{"formula": "Si2CSn", "sg": "Fmm2", "case": "+3% biaxial strain in the (010) plane", "xc": "HISS", "computed band gap [eV]": 0.54}
{"formula": "TiNb14Pt", "sg": "Cmmm", "xc": "DFT (r2SCAN)", "computed band gap [eV]": 0.00}
{"formula": "ordered W0.5Mo0.5O3", "sg": "R3m", "xc": "DD-RSH-CAM", "computed band gap [eV]": 4.07}
{"formula": "Co6BP", "sg": "C2", "xc": "hybrid DFT (HSE06)", "computed band gap [eV]": 0.00}
{"formula": "MnFe3N4", "sg": "I-42m", "xc": "hybrid DFT (HSE06)", "computed band gap [eV]": 0.00}
{"formula": "Sc2CS", "sg": "R3m", "case": "+2% biaxial strain in the (0001) plane", "xc": "r²SCANh", "computed band gap [eV]": 0.87}
{"formula": "Y2Zr5O13", "sg": "P1", "xc": "hybrid DFT (HSE06)", "computed band gap [eV]": 5.54}
{"formula": "ordered Sn0.25Si0.75O2", "sg": "C2", "case": "+4.5% biaxial strain in the (001) plane", "xc": "HSE06@PBE", "remark": "doubtful: the cells may differ in a second way, such as a distortion that only some of them made, so their differences needn't come from the stated change", "computed band gap [eV]": 5.49}
{"formula": "ordered Cd0.5Hg0.5Se", "sg": "R3m", "xc": "HISS", "computed band gap [eV]": 0.82}
{"formula": "Pd3Zn", "sg": "P4/mmm", "xc": "DFT (LDA)", "computed band gap [eV]": 0.00}
{"formula": "YPtGe3", "sg": "I4mm", "xc": "DFT (r2SCAN)", "computed band gap [eV]": 0.00}
{"formula": "H", "sg": "I4/mmm", "case": "at 1 GPa", "xc": "HISS", "computed band gap [eV]": 10.75, "observed": "H2 (P63/mmc) at ambient pressure: band gap 14.5 eV (vacuum-ultraviolet absorption)"}